At the PBEsol level, cubic BAs (biaxially strained by +1.6% in the (111) plane, cell otherwise fixed) shows a calculated E_g^dir of 3.069 eV. In the lab, unstrained BAs (zinc blende, F-43m) shows a smallest direct gap of 4.12 eV (300 K, spectroscopic ellipsometry).
At the G0W0 with the Wannier-Mott model (from r2SCAN) level, Lu2InN3 in P-3m1 shows a G0W0-BSE energy of the first direct exciton of 3.05 eV.
At the r2SCAN level, RbBiOF2 in P4/nmm, tetragonal shows a density of 6.67 g/cm³ and a cohesive energy per atom of 3.81 eV/atom.
At the r2SCAN level, Si with 5% Ge, doped with 10^15.4 cm⁻³ Zn, grown at 700 °C with 10^0 bar of hydrogen shows a base-10 logarithm of the hole concentration per cm³ of 15.41 and a supersaturation in energy terms of 0.227 eV.
At the r2SCAN+U level, CuCr2O7 in P1, triclinic shows a net magnetization of 0.00 μB/atom.
According to r2SCAN+U+rVV10, NaMnF4 in C2/m, monoclinic (remark: the magnetic order is undecided) has a net magnetization of 0.67 μB/atom.
According to rev-vdW-DF2, a sheet of Cr2Se2Te (two layers, turned 180°, Te over Cr) has a largest local spin magnetic moment μ_spin of 3.012 μ_B.
According to r2SCAN, LaCo2Ge2 in I4/mmm, tetragonal has a formation energy per atom of -0.54 eV/atom.
At the r2SCAN level, BaCrRuH6 in Cc, monoclinic shows a density of 4.79 g/cm³, an energy above the lowest-energy combination of other phases of 36 meV per atom and a cohesive energy per atom of 3.19 eV/atom.
At the r2SCAN level, Th3Ni3Bi4 in I-43d shows a density of 12.06 g/cm³, an energy above the lowest-energy combination of other phases of -124 meV per atom and a cohesive energy per atom of 4.81 eV/atom.
According to PBEsol, rutile SnO2 in P42/mnm, tetragonal (under an applied pressure of 6 GPa) has a cell volume per atom of 11.9 Å³/atom. In the lab, SnO2 (P42/mnm) at ambient pressure shows a volume of 11.97 Å³/atom (diffraction).
At the r2SCAN+rVV10 level, Sc2InCl4F3 in P2/m, monoclinic shows a net magnetization of 0.00 μB/atom.
At the r2SCAN level, Si(CN2)2 in P-4, tetragonal shows an ε_inf of 2.59.
At the PBE level, a Sb-on-Sn substitution (SbSn) in AgSnSe2 in R-3m, rhombohedral (1 out of 7) shows a cell length a of 4.077 angstrom, a unit cell dimension c of 19.73 angstrom, an average of the 6 shortest interatomic distances from the doping site of 2.892 angstrom and a relative change in volume per atom of 0.268 %.
According to r2SCAN, Mn2VN4 in Fd-3m, cubic has a net magnetization of 0.99 μB/atom.
At the PBE level, LaZnPO in P4/nmm, tetragonal shows a formation energy per atom of -1.89 eV/atom.
According to HSE06, Ca3MgSe4 in I4/mmm has a calculated E_g^dir of 3.16 eV, a density of 3.84 g/cm³ and an energy above the lowest-energy combination of other phases of 37 meV per atom.
According to r2SCAN+rVV10, Tl3CS3Cl in R3m has a density of 6.27 g/cm³, an energy above the lowest-energy combination of other phases of 104 meV per atom and a cohesive energy per atom of 3.53 eV/atom.
At the r2SCAN+U+rVV10 level, SmTbMn2O6 in Pmc21, orthorhombic (remark: 4f moments left out) shows a net magnetization of 0.80 μB/atom.
According to r2SCAN, Li2Lu2FeO5 in P21/m, monoclinic (remark: the magnetic order is undecided) has a site magnetic moment (max.) of 3.29 μ_B, a spontaneous magnetization of 0.00 T and an energy of the lowest non-ferromagnetic order relative to the ferromagnetic state of -1 meV per magnetic atom.
According to r2SCAN+rVV10, RbZn2(BO3)Cl2 in R32 has a formation energy per atom of -2.06 eV/atom.
According to GW (G0W0@r2SCAN), LiSH in Cc, monoclinic has a calculated energy band gap of 6.30 eV.
At the r2SCAN+rVV10 level, Be3TiN3 in P-6m2 shows a plasmonic FOM (−Re ε/Im ε) at 633 nm of 0.00 and a reflectance at 633 nm of 31 %.
According to r2SCAN, ZrRe4B4 in P42/n has a density of 12.91 g/cm³, an energy above the lowest-energy combination of other phases of 197 meV per atom, a cohesive energy per atom of 7.07 eV/atom and a Fermi-level density of states of 0.42 per eV per atom.